First-principles data

Calculations on Li2Cr3SbO8 in P4332 with r2SCAN+U (remark: the magnetic order is undecided) yield a maximum local magnetic moment of 2.41 μ_B, a net magnetization of 0.24 T and a min(E_non-FM) − EFM of -16 meV per magnetic atom.
With r²SCAN, we obtain for CoRu4Al5 in P4/mmm a maximum local magnetic moment of 0.14 μ_B, a net magnetization of 0.00 T, a Fermi-level spin polarization magnitude of 0.0 % and a min(E_non-FM) − EFM of 1 meV per magnetic atom.
With r2SCAN+rVV10, we obtain for KMn2Cd2As3 in R3m a maximum local magnetic moment of 4.16 μ_B, a net magnetization of 0.00 T and a min(E_non-FM) − EFM of -272 meV per magnetic atom.
With r2SCAN+rVV10, we obtain for Rb2CrBr4 in P4/mmm a maximum local magnetic moment of 3.48 μ_B, a net magnetization of 0.00 T and a min(E_non-FM) − EFM of -17 meV per magnetic atom.
Calculations on Cr2Ru2C in P6_3/mmc with r²SCAN yield a maximum local magnetic moment of 1.00 μ_B, a net magnetization of 0.00 T, a Fermi-level spin polarization magnitude of 0.0 % and a min(E_non-FM) − EFM of -11 meV per magnetic atom.
With r²SCAN, we obtain for Cm2NiRu3 in R-3m (remark: the magnetic order is undecided) a maximum local magnetic moment of 6.88 μ_B, a net magnetization of 1.46 T, a Fermi-level spin polarization magnitude of 14 % and a min(E_non-FM) − EFM of 3 meV per magnetic atom.
Calculations on Co2TiO4 in Fd-3m with r2SCAN+U+rVV10 yield a maximum local magnetic moment of 2.60 μ_B, a net magnetization of 0.94 T and a min(E_non-FM) − EFM of 3 meV per magnetic atom. Experimentally, Co2TiO4 (alloy, Fd-3m) has an ordered moment of 2.11 μB (for Co, 1.6 K, neutron powder diffraction).
With r²SCAN, we obtain for Mn2HfIn in Fm-3m a maximum local magnetic moment of 3.55 μ_B, a net magnetization of 1.02 T, a Fermi-level spin polarization magnitude of 34 % and a min(E_non-FM) − EFM of 56 meV per magnetic atom.
Calculations on UAsTe in P4/nmm with GGA-PBE yield a maximum local magnetic moment of 2.19 μ_B, a net magnetization of 0.37 T, a Fermi-level spin polarization magnitude of 89 % and a min(E_non-FM) − EFM of 2 meV per magnetic atom. Experiment gives UAsTe (I4/mmm) an ordered moment of 1.29 μB (for U, neutron diffraction). Experiment gives UAsTe (I4/mmm) a saturation moment per atom of 0.43 μB (magnetization).
Calculations on Ag2FeSiS4 in Pc with r²SCAN yield a maximum local magnetic moment of 3.26 μ_B, a net magnetization of 0.00 T and a min(E_non-FM) − EFM of -6 meV per magnetic atom.
Calculations on Yb2Y2Sb3 in I2_13 with r²SCAN yield a maximum local magnetic moment of 0.24 μ_B, a net magnetization of 0.06 T, a Fermi-level spin polarization magnitude of 98 % and a min(E_non-FM) − EFM of 27 meV per magnetic atom.
With r2SCAN+U, we obtain for LiMnSi2O6 in C2/c a maximum local magnetic moment of 3.30 μ_B, a net magnetization of 0.00 T and a min(E_non-FM) − EFM of -1 meV per magnetic atom.
With r²SCAN, we obtain for CeHfCo4B4 in P4/mmm a maximum local magnetic moment of 0.54 μ_B, a net magnetization of 0.08 T, a Fermi-level spin polarization magnitude of 20 % and a min(E_non-FM) − EFM of 15 meV per magnetic atom.
Calculations on MnPtO4 in Fdd2 with r²SCAN yield a maximum local magnetic moment of 2.43 μ_B, a net magnetization of 0.00 T and a min(E_non-FM) − EFM of -19.4 meV per magnetic atom.
Calculations on Gd3InN in Pm-3m with r²SCAN yield a maximum local magnetic moment of 7.02 μ_B, a net magnetization of 2.20 T, a Fermi-level spin polarization magnitude of 56 % and a min(E_non-FM) − EFM of 15 meV per magnetic atom.
With r²SCAN, we obtain for TaCo2 in I4/mmm a maximum local magnetic moment of 1.61 μ_B, a net magnetization of 0.00 T, a Fermi-level spin polarization magnitude of 0.0 % and a min(E_non-FM) − EFM of -20 meV per magnetic atom.